DFT results

1. RuSe2 (Pnnm): PET-OMat-S+D3(BJ) (machine-learned potential) lattice thermal conductivity (κ_xx + κ_yy + κ_zz)/3 at 300 K 33.87 W m⁻¹ K⁻¹, isotropic average of the lattice thermal conductivity tensor at 300 K in the absence of isotopic disorder 40.53 W m⁻¹ K⁻¹
2. spinel magnesium orthogermanate, biaxial ε_∥ = +2.25%, (001) plane: PET-MAD-S 1.6 (machine-learned potential) lattice thermal conductivity (κ_xx + κ_yy + κ_zz)/3 at 300 K 23.28 W m⁻¹ K⁻¹, in-plane (⊥ c) lattice thermal conductivity at 300 K 22.72 W m⁻¹ K⁻¹, κ_L,c(300 K) 24.41 W m⁻¹ K⁻¹, isotropic average of the lattice thermal conductivity tensor at 300 K in the absence of isotopic disorder 24.07 W m⁻¹ K⁻¹
3. YNiSb (F-43m), biaxial ε_∥ = +2.4%, (001) plane: PET-OMAD-S (machine-learned potential) lattice thermal conductivity (κ_xx + κ_yy + κ_zz)/3 at 300 K 6.515 W m⁻¹ K⁻¹, in-plane (⊥ c) lattice thermal conductivity at 300 K 6.072 W m⁻¹ K⁻¹, κ_L,c(300 K) 7.400 W m⁻¹ K⁻¹, isotropic average of the lattice thermal conductivity tensor at 300 K in the absence of isotopic disorder 6.644 W m⁻¹ K⁻¹ [measured: unstrained YNiSb (F-43m): thermal conductivity 2.3 W/(m K) (300 K, lattice part)]
4. TiPdGe (F-43m), at 10 GPa: PET-OMat-S+D3(BJ) (machine-learned potential) lattice thermal conductivity (κ_xx + κ_yy + κ_zz)/3 at 300 K 33.14 W m⁻¹ K⁻¹, isotropic average of the lattice thermal conductivity tensor at 300 K in the absence of isotopic disorder 35.33 W m⁻¹ K⁻¹